Compound  Symmetry  Case  Theory  Remark  Room-temperature resistivity [μΩ cm]  experiment
orthorhombic ZrMo5  No. 65  -  GGA-PBEsol  -  6.8  -
MAX-phase Ti2GaN  -  cell parameters taken from Ti2AlN  GGA-PBEsol  -  20.6  -
cubic V6WSn  No. 200  -  GGA-PBEsol  -  58.8  -
GaAl5N5P  P3m1  +1% biaxial strain in the (0001) plane  GGA-PBEsol  doubtful  254.7  -
marcasite-type nickel diarsenide  -  -  r²SCAN  -  16.0  -
orthorhombic Ta3Mo  No. 65  -  GGA-PBEsol  -  11.8  -
cubic BaIn2  No. 227  -  r²SCAN  -  30.0  -
hexagonal WNbCSn  No. 187  -  GGA-PBEsol  -  35.9  -
tetragonal ZrCuSi2  No. 129  -  r²SCAN  -  23.0  -
Heusler MgNi2In  -  -  r²SCAN  -  6.3  -
VRu2Zn  P4/mmm  -  r²SCAN  -  27.6  -
tetragonal ScCuAl4  No. 123  -  r²SCAN  -  10.2  -
tetragonal HfTa2Mo  No. 123  -  GGA-PBEsol  -  25.5  -
orthorhombic Zr2CuSi4  No. 63  -  r²SCAN  -  26.4  -
hexagonal SrMg3Cd2  No. 191  -  GGA-PBEsol  -  15.7  -
hexagonal MgNi3B2  No. 181  -  r²SCAN  -  33.0  -
beta-Ti3Au  No. 223  -  r²SCAN  -  43.2  -
Pd  Fm-3m  -  r²SCAN  -  9.5  resistivity 10.5 μΩ cm (fcc, 273 K, conductivity)
rhombohedral BaCuZnIn  No. 160  cell parameters taken from BaPtZnIn  r²SCAN  -  41.8  -
tetragonal RuRh2Pd  No. 123  -  GGA-PBEsol  -  8.6  -
hexagonal ZrNbN2  No. 174  cell parameters taken from ZrWN2  GGA-PBEsol  -  73.4  -
Cu3GeS4  I-42m  -  r²SCAN  -  31.6  -
tetragonal PdRh2Zn  No. 119  -  r²SCAN  -  32.4  -
orthorhombic Ca3Al2Si2  No. 71  -  r²SCAN  -  42.0  -
L12 lanthanum tristannide  No. 221  -  r²SCAN  -  27.0  resistivity 19.5 μΩ cm (AuCu3 type, single crystal, 300 K, four-probe dc)
orthorhombic Sc2ZrZnCu2Al3  No. 38  -  r²SCAN  -  94.7  -
monoclinic Nd5Ir2  No. 15  -  r²SCAN  -  210.0  -
SrIrGa6  P4/mmm  -  r²SCAN  -  23.0  -
hexagonal YCuSi  No. 189  -  GGA-PBEsol  doubtful  46.7  -
Pt5Al  P4/mmm  -  GGA-PBEsol  -  15.0  -
AgCuAl2  I4/mmm  on the lattice of AgCuZn2  r²SCAN  -  8.8  -
pyrite-type platinum dibismuthide  -  -  PBEsol with spin–orbit coupling  -  37.0  resistivity 40 μΩ cm (single crystal, 300 K, dc transport in the)